At the r2SCAN level, CaIr4LaP4 (space group P4/mmm, #123) shows a cell parameter a of 3.969 Å, a c-axis lattice parameter of 10.81 Å, a ρ_calc of 10.45 g/cm³, a mean distance to the closest neighbouring atom of 2.529 Å and an average bond length from P to its 4 closest atoms of 2.380 Å.
At the r2SCAN level, BaF2 (space group P63/mmc) (at 16 GPa) shows a cell parameter a of 4.248 Å, a c-axis lattice parameter of 5.446 Å, a ρ_calc of 6.841 g/cm³, a mean distance to the closest neighbouring atom of 2.543 Å, a shortest Ba–neighbor distance in the first coordination shell of 2.453 Å and a distance from Ba to its farthest first-shell neighbor of 2.453 Å. When BaF2 (Fm-3m) at ambient pressure is measured, the density is 4.88 g/cm³ (single crystal).
At the r2SCAN level, Ga2Rh2Y (space group Fmmm, #69) shows a cell parameter a of 5.964 Å, a b lattice parameter of 5.968 Å, a c-axis lattice parameter of 9.909 Å, a ρ_calc of 8.177 g/cm³, a mean distance to the closest neighbouring atom of 2.598 Å and an average bond length from Ga to its 5 closest atoms of 2.452 Å.
At the HSE06 level, Ag2BGaO4 (space group I-4, #82) ((001) biaxial strain, ε = +1.5%) shows a cell parameter a of 4.968 Å, a c-axis lattice parameter of 7.368 Å, a ρ_calc of 6.580 g/cm³, a mean distance to the closest neighbouring atom of 1.768 Å, a shortest Ag–neighbor distance in the first coordination shell of 2.370 Å and a distance from Ag to its farthest first-shell neighbor of 2.485 Å.
According to r2SCAN+D3(BJ), an Y dopant on a Sn site in α-OSn (sublattice concentration 1/16) has a cell parameter a of 3.789 Å, a c-axis lattice parameter of 4.691 Å, a mean dopant-site bond length (CN = 4) of 2.204 Å and a ΔV_atom/V_atom of -2.233 %.
At the PBEsol level, a slab model of the (001) surface of AsMgPd2 (thickness t ≈ 8 Å (ordered-cell indices)) shows a cell parameter a of 6.630 Å, a b lattice parameter of 7.061 Å, a mean distance to the closest neighbouring atom of 2.525 Å and an out-of-plane distance between the outermost atoms of 7.285 Å.
According to r2SCAN, rock-salt MgSe (space group Fm-3m) has a cell parameter a of 5.464 Å, a ρ_calc of 4.205 g/cm³, a mean distance to the closest neighbouring atom of 2.732 Å and an average bond length from Se to its 6 closest atoms of 2.732 Å. In the lab, it shows a = 5.46 Å (rock salt, 300 K, X-ray diffraction) and a density of 4.2 g/cm³ (rock salt).
According to r2SCAN, orthorhombic GeNi (-2% axial strain in the [001] direction) has a cell parameter a of 5.320 Å, a b lattice parameter of 3.486 Å, a c-axis lattice parameter of 5.690 Å, a ρ_calc of 8.266 g/cm³, a mean distance to the closest neighbouring atom of 2.320 Å and a shortest Ni–neighbor distance in the first coordination shell of 2.320 Å. Experiment gives GeNi (Pnma) a = 5.381, b = 3.428, c = 5.811 Å (on the paper's own axes).
According to r2SCAN, Y3O4Cl (space group Cmcm) has a cell parameter a of 4.023 Å, a b lattice parameter of 11.62 Å and a c-axis lattice parameter of 11.60 Å.
At the PBE0 level, mohite (Cu2S3Sn) shows a cell parameter a of 6.674 Å, a b lattice parameter of 11.574 Å, a c-axis lattice parameter of 6.690 Å and an interaxial angle β of 109.43 degrees. Measurements on it find a = 6.65, b = 11.53, c = 6.66 Å (powder, on the paper's own axes).
At the r2SCAN level, Al2As2InN (space group P3m1, #156) ((0001) biaxial strain, ε = +3%) shows a cell parameter a of 3.974 Å, a c-axis lattice parameter of 9.235 Å, a ρ_calc of 4.372 g/cm³, a mean distance to the closest neighbouring atom of 2.237 Å, a shortest As–neighbor distance in the first coordination shell of 2.440 Å and a distance from As to its farthest first-shell neighbor of 2.631 Å.
According to r2SCAN, AsGa5N3P (space group R3m, #160) has a cell parameter a of 3.473 Å, a c-axis lattice parameter of 43.30 Å, a ρ_calc of 5.470 g/cm³ and a mean distance to the closest neighbouring atom of 2.065 Å.